Hg2GeTe4 (P212121) | HSE06 | calculated lowest direct bandgap 0.75 eV; vs expt.: Hg2GeTe4 (I-4): band gap = 0.4 eV (polycrystal, Goldsmid-Sharp estimate from the measured Seebeck maximum)
Rb3KSb2O5 (Cm, #8) | HSE06 | calculated lowest direct bandgap 4.07 eV | calculated energy gap including spin-orbit interaction 4.06 eV | calculated direct gap Eg,dir with spin-orbit coupling included 4.06 eV
Cu2ICl (I-42d) | HSE06 | calculated lowest direct bandgap 2.54 eV | calculated energy gap including spin-orbit interaction 2.44 eV | calculated direct gap Eg,dir with spin-orbit coupling included 2.44 eV
SrMn2As2 (P-3m1) | MS2 | calculated lowest direct bandgap 1.06 eV
C14H21NO3 (P21, #4) | HSE06 | calculated lowest direct bandgap 4.60 eV | calculated energy gap including spin-orbit interaction 4.59 eV
La3Ta2O2N5 (I4/mmm, #139) | HSE06 | calculated lowest direct bandgap 1.42 eV | calculated energy gap including spin-orbit interaction 1.25 eV | calculated direct gap Eg,dir with spin-orbit coupling included 1.27 eV
SrSiAs2 (I-42d, #122) | HSE06+D3 | calculated lowest direct bandgap 1.34 eV | density 4.62 g cm⁻³
RbNaTiS3 (Cmcm, #63) | HSE06 | calculated lowest direct bandgap 2.37 eV | calculated energy gap including spin-orbit interaction 2.27 eV
Sr2ScHO3 (P4/nmm, #129) | HSE06 | calculated lowest direct bandgap 5.16 eV | calculated energy gap including spin-orbit interaction 4.84 eV
AuAlS2 (Cc, #9) | HSE06 | calculated lowest direct bandgap 3.00 eV | calculated energy gap including spin-orbit interaction 1.93 eV | calculated direct gap Eg,dir with spin-orbit coupling included 2.77 eV
CsCeTe4 (P4/nbm, #125) | HSE06 | calculated lowest direct bandgap 1.76 eV
GdCrRuO6 (Cc, #9) | HSE06 | calculated lowest direct bandgap 2.22 eV